Simulation summary

Task: estimate the r2SCAN0 result for A15 vanadium-gallium.
Answer: V spin magnetic moment ms 1.96 Bohr magnetons

Q: What does r2SCAN+D4 give for GaV4S8 (F-43m)?
A: The V spin magnetic moment ms is 1.15 Bohr magnetons.
Experimentally, GaV4S8 (R3m) has an ordered moment of 0.3 μB (for V, the larger of two sites' moments, at 1.5 K, by neutron diffraction, on a powder).